Computed values

Compound, Space group, Method, Remark, Formation energy from the elements [eV/atom], observed
tetragonal CsBH₄S₄, P4/n, r²SCAN, -, -0.54, -
tetragonal YPt₂Ga₂, I4/mmm, r²SCAN, -, -1.00, -
rhombohedral Gd₂RhAl₆Si₄, R-3m, r²SCAN, -, -0.52, -
monoclinic PbBeSiO₄, Cm, r²SCAN, -, -2.55, -
cubic Hg₃Te₂At₂, I2₁3, r2SCAN+rVV10, -, -0.21, -
tetragonal V₂Co₃IrGa₂, P-4m2, GGA-PBE, -, -0.33, -
cubic Fe₃Ag, Pm-3m, AM05, doubtful: it includes the strain energy of another functional's geometry, 0.38, -
PbB6O10, C2, r²SCAN, -, -2.39, "PbB6O10 (phase not stated): formation enthalpy -1003 kcal/mol (polycrystal, 298 K, solution calorimetry)"
α-zinc pyrovanadate, -, r²SCAN, -, -2.24, -
rhombohedral magnesium indium selenide (MgIn₂Se₄), R-3m, r²SCAN, -, -0.93, -
defect chalcopyrite ZnGa2Te4, I-4, LDA, -, -0.33, -
hexagonal LaIr₃Be₂, P6/mmm, r²SCAN, -, -0.70, -
monoclinic K₄NO₄(NO₃), Cm, r²SCAN, -, -1.09, -
tetragonal lead bismuth oxyiodide (PbBiO₂I), I4mm, r2SCAN+rVV10, -, -1.25, -
cubic La₃Lu, Pm-3m, r2SCAN+rVV10, -, 0.03, -
NbO2, I41/a, r²SCAN, -, -2.79, "NbO2 (deformed rutile, I41/a): formation enthalpy -190.4 kcal/mol (298.15 K, third-law analysis of data at 1673-1823 K, H2 reduction equilibrium)"
TaVB2, Amm2, GGA-PBE, -, -0.81, -
ε-NiIn, -, r2SCAN+rVV10, -, -0.22, "formation enthalpy -47.3 kJ/mol, or -0.245 eV per atom (at 298 K)"
CoMnTe, F-43m, r²SCAN, -, -0.15, -
rhombohedral K₃CuS₂, R-3c, HSEsol, -, -1.03, -
PbGa2O4, Ama2, HSE06, -, -1.72, -
Cs2Os2O9, R-3m, r²SCAN, -, -1.27, -
NaCaCu2P2, P-3m1, r²SCAN, -, -0.69, -
tetragonal LaPd₂Pt, P4/mmm, r²SCAN, -, -0.86, -
tetragonal K₂CdI₂F₂, I4/mmm, vdW-DF3-opt2, -, -1.89, -
Ca2TiO4, P21/c, r2SCANh, -, -3.35, -
alpha-gold monoselenide, -, r2SCAN+rVV10, -, -0.09, "AuSe (α, C2/m): formation enthalpy -1.9 kcal/mol (298 K)"
rhombohedral Hg₄Sb, R-3m, WC, doubtful: it includes the strain energy of another functional's geometry, 0.07, -
tetragonal Hf₂Rh, I4/mcm, GGA-PBE, -, -0.56, Hf2Rh (Fd-3m): formation enthalpy -201 kJ/mol
Ca2SnAsBr5, P3m1, r2SCAN+rVV10, -, -1.64, -
rhombohedral ordered ZnS₀.₈Se₀.₂, R3m, r²SCAN, doubtful: it includes the strain energy of another functional's geometry, -0.95, -
triclinic Cs₂SiSbP, P-1, r2SCAN+rVV10, -, -0.55, -